| Compound | Symmetry | System | experimental value | Method | Result |
|---|---|---|---|---|---|
| monoclinic Co2Ge3O8 | #12 | - | - | HISS | magnetic moment per atom 0.5 μB per atom |
| γ-tellurium(IV) oxide | #19 | - | TeO2 (alpha, tetragonal paratellurite, P41212): electronic permittivity 5.38 (single crystal, along c, 300 K, FT-IR reflectance) | DFT-r2SCAN | ε_∞ (r2SCAN) 4.56 |
| orthorhombic Rb2NiFeSe4 | #70 | - | - | r2SCAN+rVV10 | Ni magnetic moment -1.14 Bohr magnetons; Fe magnetic moment 3.22 Bohr magnetons; Se magnetic moment -0.03 Bohr magnetons |
| Ca2YIn9 | P4/mmm | - | - | DFT-r2SCAN | DOS at E_F 0.43 per eV per atom |
| cubic Mg2CrH6 | #225 | - | - | DFT-r2SCAN | electric field gradient V_zz at Mg 0.00 ×10²¹ V/m²; electric field gradient V_zz at Cr 0.00 ×10²¹ V/m²; electric field gradient V_zz at H 0.75 ×10²¹ V/m²; η_Q(H) 0.00; magnitude of the H quadrupole coupling constant 0.052 MHz; highest ν_NQR(H) 0.039 MHz |
| tetragonal YMg8Cu4 | #139 | - | - | DFT-r2SCAN | 11 component of the elastic stiffness tensor in Voigt notation 126 GPa; 12 component of the elastic stiffness tensor in Voigt notation 21.4 GPa; 13 component of the elastic stiffness tensor in Voigt notation 34.1 GPa; 33 component of the elastic stiffness tensor in Voigt notation 112 GPa; 44 component of the elastic stiffness tensor in Voigt notation 22.3 GPa; 66 component of the elastic stiffness tensor in Voigt notation 17.3 GPa |
| orthorhombic MgCrF5 | #71 | - | - | r2SCAN+U | E(VB) − E(VB−1) in the spin channel of the valence-band maximum 0.00 eV |
| cubic TiFeIrAl | #216 | gallium incorporated on the aluminum sublattice, at the allowed chemical potentials that minimize its formation energy | - | r2SCAN with HSE06 band edges | midgap formation energy 0.14 eV |